Simulation summary

- cubic CaS (100) grown on tetragonal Th2N2Te (101), fit 2: r2SCAN+rVV10 work of separation 0.800 J/m², shortest distance across 2.47 Å, interface dipole 0.873 eV
- NiPd3 (Cmmm), constrained to the PtPd3 lattice: PBEsol bulk modulus 141 GPa
- C5H6N2O3 (P2_1/c): r2SCAN+rVV10 volume 9.0 Å³ per atom [measured: volume = 10.01 Å³/atom (296 K, diffraction)]
- WP4O12 (C2/m): r2SCAN+U electron mass (at 12° from c) 42 m_e
- EuZrS3 (Pnma): r²SCAN rms displacement along one axis at 0 K (Eu) 0.041 Å, rms displacement along one axis at 0 K (Zr) 0.039 Å, rms displacement along one axis at 0 K (S) 0.053 Å
- ZnAs (Pbca), N on As's site: r2SCAN with HSE06 band edges zero phonon line (electron capture at charge -1) 0.51 eV, relaxation energy (electron capture at charge -1) 0.57 eV, mean phonon energy (electron capture at charge -1) 5 meV, lower bound on the Huang Rhys factor (electron capture at charge -1) 121.3, classical barrier to nonradiative capture (electron capture at charge -1) 0.00 eV
- La3Ni9Si2 (Immm): r²SCAN energy of formation -0.39 eV per atom
- CaCo2Ga3(110) surface (Cmcm), terminated by a half-occupied layer of Ga, with a half-occupied layer of Ga and Ca beneath: r²SCAN tensile surface stress averaged over directions 0.8 N/m